Computed values

We ran r²SCAN on LaZrGe in No. 139 and found that its net magnetic moment is 0.53 μB per atom.

When Fr2AgCmCl6 in No. 225 is calculated with r2SCAN+rVV10, the electron density of states mass is 18 m_e, the effective density of conduction states at 300 K is 1.9e+21 per cm³, the distance to the next conduction band of its spin is 0.14 eV, the distance to the conduction bottom of the other spin is 0.57 eV, the hole mass is 0.84 m_e and the hole density of states mass is 4.6 m_e.

We ran r2SCAN+U on Ag3MnF6 in No. 14 and found that its hole mass (along b) is 1.4 m_e, its hole mass (at 4° from a) is 1.9 m_e and its hole mass (at 4° from the normal to the ab plane) is 4.8 m_e.

We ran the study of adsorption in HSE06+D4 (starting from r2SCAN's structures) on zinc-blende GaP (110) in No. 216 and found that its adsorption energy of O by HSE06+D4 is 0.90 eV, its adsorption energy of S by HSE06+D4 is -0.19 eV and its adsorption energy of O less that of S by HSE06+D4 is 1.089 eV.

When neutral antisite P on the Pd sublattice in BaPdCu5P2 in No. 123 (supercell size: 36 atoms, reference: pure elements) is calculated with r²SCAN, the formation energy is -0.19 eV.

We ran r²SCAN on Mg2Rh5ZnP2 in No. 127 and found that its states at the Fermi level per eV per atom of its element (Rh 4d) is 0.30, its states at the Fermi level per eV per atom of its element (Zn 3d) is 0.007 and its states at the Fermi level per eV per atom of its element (P 3p) is 0.15.

When a neutral vacancy on the Se sublattice (site 2 of 2) in a sheet of ordered MoS1.25Se0.5Te0.25 (periodic cell with 36 atoms) is calculated with r²SCAN, the calculated widest gap near the Fermi level is 1.015 eV and the calculated gap between filled and empty levels is 1.015 eV.

We ran r²SCAN on Ta2Co3Al in No. 194 and found that its bulk modulus is 203 GPa.

When sigma-Ta2Al in No. 136 (evaluated at temperature T = 300 K) is calculated with r²SCAN, the median speed (heat carriers along the best direction) is 1.8 km/s and the median lifetime (heat carriers along the best direction) is 48 ps.

We ran r²SCAN on delafossite PtCoO2 (strained +4.5% in shear between [1-100] and [11-20]) and found that its density of states within about 0.2 eV of the Fermi level is 0.117 states/eV per atom, its Drude plasma energy (mean over directions) is 4.830 eV, its resistivity times mean free path, ρλ (mean over directions) is 21.41 10⁻¹⁶ Ω m², its energy relative to the unstrained cell is 6.948 meV/atom and its shear stress is 4.989 GPa.

When bixbyite In2O3 in Ia-3 (+1.5% biaxial strain in the (111) plane) is calculated with r²SCAN, the static dielectric constant is 11.0.

When UCuGa (0001) in No. 194 (terminated by U over CuGa) is calculated with r²SCAN, the work function is 2.78 eV.

We ran r2SCAN shifted to the HSE06 gap on CsCeF5 in No. 71 and found that its onset of direct absorption at 1 per μm is 5.78 eV, its calculated onset above band gap is 0.54 eV, its onset of direct absorption at 10 per μm is 5.82 eV, its direct absorption at 589 nm is 0.00 per μm and its efficiency of an ideal solar cell 0.5 μm thick by direct absorption is 0.0 %.

When SiO2 on top of Si(001), rough model is calculated with r2SCAN with dielectric-dependent hybrid r2SCAN band edges (remark: the glass was annealed by switching bonds; doubtful; this method missed its lab check), the photoemission threshold is 4.31 eV.

When YUO4 in P4/mmm is calculated with rVV10+U, the largest spin moment on one atom is 1.194 μB.

When P6/mmm TiB2(10-12) on P42/mnm MgSb2O6(001) is calculated with r2SCAN+rVV10, the shortest distance across is 1.91 Å and the interface dipole is -1.58 eV.

We ran r2SCAN with HSE06 band edges on substitutional B on the Ga site in RuGa2 in No. 70 (growth conditions most conducive to defect formation) and found that its formation energy with Fermi level in mid gap is 1.57 eV.

When a Mo self-interstitial in MoTeO6 in No. 148 is calculated with HSE06, the transition level above valence band (+6/+5) is 1.90 eV and the transition level below conduction band (+6/+5) is 0.97 eV.

When FePt2Zn in No. 123 is calculated with BLYP, the density of states within about 0.2 eV of the Fermi level is 0.461 states/eV per atom, the mean Fermi velocity is 5.696 10⁵ m/s, the spin polarisation near the Fermi level is -40.89 % and the largest spin moment on one atom is 3.002 μB.

When IrSn2 in No. 229 is calculated with r²SCAN, the volume is 20.5 Å³ per atom. Experimentally, IrSn2 (Fm-3m) has a volume of 21.22 Å³/atom (diffraction).

When K4La3PuO8 in R-3m is calculated with r²SCAN, the hole mass (in the ab plane) is 44 m_e.

When Sc3MgO in No. 8 is calculated with r²SCAN, the resistivity times mean free path along worst axis is 53.8 ×10⁻¹⁶ Ω m² and the spin polarisation of current is 19 %.

We ran r2SCAN+rVV10 with HSE06 band edges on Cd vacancy in Ag2CdGeTe3Se in Cm (in the growth that favours it most) and found that its formation energy with Fermi level in mid gap is 0.96 eV.

When the Si0.8125Ge0.125Sn0.0625/Ge0.125Si0.875 interface, pseudomorphic on Ge0.125Si0.875(001) is calculated with HSE06 + SOC, the electron barrier from the first layer into the second is 0.00976 eV, the hole barrier from the first layer into the second is 0.241 eV, the calculated first layer's gap is 0.820 eV and the calculated second layer's gap is 1.07 eV.